Calculated properties

1. gamma-Na$_2$MoO$_4$, temperature: 300: self-consistent phonons (a learned potential corrected by PBEsol, on DFT's structure as the potential relaxed it when warm) phonon free energy F$_{ph}$ (300 K, SCPH, PBEsol-corrected machine-learning force field) 16.9 meV/atom, lattice vibrational contribution to the entropy at room temperature within SCPH on a PBEsol-corrected potential 182.7 J/(mol K); vs measured: Na2MoO4 (Fd-3m): standard entropy 159.7 J/(mol K) (298.15 K, evaluated compilation)
2. KScOF$_2$ (space group P4/mmm), temperature: 300: self-consistent phonons (a learned potential corrected by PBEsol, on DFT's structure as the potential relaxed it when warm) phonon free energy F$_{ph}$ (300 K, SCPH, PBEsol-corrected machine-learning force field) 7.2 meV/atom, lattice vibrational contribution to the entropy at room temperature within SCPH on a PBEsol-corrected potential 129.5 J/(mol K), onset temperature of dynamic stability by SCPH using a PBEsol-corrected machine-learning potential 0.0 K
3. BaSn4Te5 (space group I4/m), temperature: 300: self-consistent phonons (a learned potential corrected by PBEsol, on DFT's structure as the potential relaxed it when warm) phonon free energy F$_{ph}$ (300 K, SCPH, PBEsol-corrected machine-learning force field) -84.0 meV/atom, lattice vibrational contribution to the entropy at room temperature within SCPH on a PBEsol-corrected potential 521 J/(mol K)
4. TaO$_2$(ClO$_2$) (space group P2$_1$), temperature: 300: self-consistent phonons (a learned potential corrected by PBEsol, on DFT's structure as the potential relaxed it when warm) phonon free energy F$_{ph}$ (300 K, SCPH, PBEsol-corrected machine-learning force field) 31.6 meV/atom, lattice vibrational contribution to the entropy at room temperature within SCPH on a PBEsol-corrected potential 133.2 J/(mol K), onset temperature of dynamic stability by SCPH using a PBEsol-corrected machine-learning potential 0.0 K